Crystal  Space group  System  Functional  Remark  Result  expt.
MnN2F2  C2/m  -  r2SCAN+rVV10  -  magnetic moment at the Mn site 4.27 μB; magnetic moment at the F site 0.09 μB  -
V2Y5O12  P-1  -  r2SCAN+U  -  K0 159 GPa  -
MoTaS3Te  P2/m  ultrathin sheet, 3 layers  DFT-HSE06  -  D(E) averaged from about 0.2 eV below to about 0.2 eV above EF 0.336 states/eV per atom  -
perovskite BaZrS3  Pnma  -  DFT-HSE06  -  theoretical smallest valence-to-conduction band separation at the same k-point 1.80 eV; theoretical band gap in the presence of spin-orbit coupling 1.76 eV  band gap 1.73 eV (perovskite, direct, UV-Vis and photoluminescence), band gap 1.96 eV (orthorhombic perovskite, single crystal, 80 K, photoluminescence)
Pb3Sn2Si3  R3m  -  DFT (LDA)  -  D(E) averaged from about 0.2 eV below to about 0.2 eV above EF 0.443 states/eV per atom  -
MnKCsI4  P21/m  -  r2SCAN+U+rVV10  -  n(I 5p) per atom summed over filled states 5.6; VBM-referenced center of mass of the occupied I 5p partial DOS -1.25 eV  -
Ru4GdB4  I41/acd  -  DFT-r2SCAN  -  mean net atomic charge of Gd from Bader analysis 1.65 e; mean net atomic charge of Ru from Bader analysis -0.17 e; mean net atomic charge of B from Bader analysis -0.25 e  -
Co2ZnS4  Fd-3m  -  DFT-r2SCAN  -  electric field gradient (EFG) Vzz at zinc nuclei 0.00 ×10²¹ V/m²; electric field gradient (EFG) Vzz at cobalt nuclei -2.55 ×10²¹ V/m²; EFG asymmetry parameter η at the Co site 0.00; size of the Co NMR quadrupolar coupling CQ 25.9 MHz; highest nuclear quadrupole resonance frequency of cobalt 5.56 MHz; electric field gradient (EFG) Vzz at sulfur nuclei 1.38 ×10²¹ V/m²  -
K2O2  Cmce  -  DFT-r2SCAN  -  one-dimensional r.m.s. amplitude of vibration of potassium atoms at 0 K 0.059 angstrom; one-dimensional r.m.s. amplitude of vibration of oxygen atoms at 0 K 0.069 angstrom  -
Ta-terminated ε-TaN-structured TaN(0001)/Ag(001) interface  -  -  r2SCAN+rVV10  -  work of separation W_sep 3.51 J/m²; adhesion energy Wad (capped at twice the metal's surface energy) 2.59 J/m²; contact angle θ 0 deg; metal–substrate distance 2.18 angstrom  -
MnMoSe4  Cm  -  r2SCAN+rVV10  -  magnetization M 0.00 Bohr magnetons per atom  -
Bi2Ag8Sb  C2/m  -  DFT-r2SCAN  -  atomic volume 21.7 Å³ per atom  -
a-Te-As-Se (8 at.% As and 8 at.% Se, balance Te)  -  -  r2SCAN+rVV10  a learned potential made the glass; this method failed its lab check; its conductivities tend to be low  Allen-Feldman thermal conductivity at 300 K 0.145 W m⁻¹ K⁻¹; Dth at 300 K 0.127 mm²/s  -
GaSr6N5  P63/mcm  3d core orbital of strontium, reference: strontium, in space group 225  DFT-r2SCAN  -  binding energy with respect to the top of the valence band 132.08 eV; XPS chemical shift -2.12 eV; core-level binding energy shift due to initial-state effects -3.07 eV; core-hole screening contribution to the binding energy shift 0.95 eV  -
YGeS  P4/nmm  -  DFT-r2SCAN  -  Bader volume averaged over Y sites 14.5 Å^3; Bader volume averaged over Ge sites 23.1 Å^3; Bader volume averaged over S sites 25.2 Å^3  -
Ga7In5  P1  -  DFT-r2SCAN  -  shortest Ga–Ga distance 2.58 angstrom; In–Ga nearest-neighbor distance 2.82 angstrom  -